Computed values

When CsIO4 (Pnma) is measured, the volume is 21.20 Å³/atom (diffraction). With r2SCAN+rVV10, we obtain for CsIO₄ [I4₁/a] a volume of 21 Å³ per atom.
With PET-OMAD-S (machine-learned potential), we obtain for ordered HgTe₀.₅Se₀.₅ [P4̄m2] a volume of 32 Å³ per atom.